Calculated properties

Crystal	Symmetry	System	Method	Computed band gap [eV]	measured
SrLaAuS3	P21/m	-	HSE06 hybrid DFT	1.10	-
C₁₂H₁₂Br₂CdN₂	C2/c	-	r²SCAN+rVV10	2.93	-
K2Hg3Sn2S8	Aea2	on the r2SCAN+rVV10 structure	r²SCANh	2.15	band gap 2.4 eV (α, orthorhombic)
intermetallic CdYZn₄	P6/mmm	on the lattice of MgYZn4	optPBE-vdW	0.00	-
K₂CuP₃S₉	P2₁/c	-	HSE06 hybrid DFT	2.96	-
Y₂TeS₂	Immm	-	HSE06 hybrid DFT	2.57	-
Ta5Fe	P4/mmm	-	r2SCAN meta-GGA	0.00	-
calcium silver copper silicide (CaAgCuSi₂)	I4̄m2	at 1.5 GPa	HSE06 hybrid DFT	0.00	-
Ga₅P₃As₂	C2	+1.12% shear strain between [010] and [001]	HSE06 hybrid DFT	2.05	unstrained GaAs0.4P0.6 (alloy, F-43m): band gap 2.1 eV (300 K)
spinel ZnGa2O4	Fd-3m	-	G0W0 with spin-orbit coupling	4.98	-
Ba2YAlTe5	Cmc21	-	HSE06 hybrid DFT	1.71	-
bismuth iron fluoride (Bi₂FeF₈)	C2/m	-	HSE06 hybrid DFT	3.35	-